DFT results

With r2SCAN+rVV10, we obtain for Zn(SeCN)2 in I-4, #82 (remark: without LO-TO splitting) a top zone-centre optical mode of 2219 cm^-1.

Calculations on D022 TiAl3 (uniaxially strained by +1.6% along [001], zero transverse strain) with PET-MAD-S 1.6 (machine-learned potential) (remark: without LO-TO splitting) yield a top zone-centre optical mode of 343 cm^-1.

With PBEsol, we obtain for BAl2P3 in I-4m2, #119 (remark: without LO-TO splitting) a top zone-centre optical mode of 639 cm^-1.

With PET-MAD-S 1.6 (machine-learned potential), we obtain for hexagonal Na3P (remark: without LO-TO splitting) a top zone-centre optical mode of 241 cm^-1.

As measured, unstrained SiC (3-layer polytype, F-43m) has a highest zone-centre phonon of 795 cm⁻¹ (Raman). Calculations on 2H-SiC in P63mc (-2.25% biaxial strain in the (10-10) plane) with PBEsol (remark: without LO-TO splitting) yield a top zone-centre optical mode of 873 cm^-1.

Calculations on Li2SiO3 in Cmc2_1, #36 with PET-OMAD-S (machine-learned potential) (remark: without LO-TO splitting) yield a top zone-centre optical mode of 1006 cm^-1.

Calculations on Zr3O4F4 in P-43m, #215 with r2SCAN (remark: without LO-TO splitting) yield a top zone-centre optical mode of 679 cm^-1.

Calculations on rock-salt LaAs with PBE (remark: without LO-TO splitting) yield a top zone-centre optical mode of 119 cm^-1.

With r2SCAN, we obtain for Na2ZnGeS4 in Pc, #7 (remark: without LO-TO splitting) a top zone-centre optical mode of 414 cm^-1.

Calculations on B2AlP2Sb in I-4m2 with PET-OMAD-S (machine-learned potential) (remark: without LO-TO splitting) yield a top zone-centre optical mode of 643 cm^-1.

With PBEsol, we obtain for A15 Zr3Sn (remark: without LO-TO splitting) a top zone-centre optical mode of 231 cm^-1.

With PBEsol, we obtain for Ruddlesden-Popper Ba2SnO4 (uniaxial strain ∥ [001]: -0.8%) (remark: without LO-TO splitting) a top zone-centre optical mode of 597 cm^-1.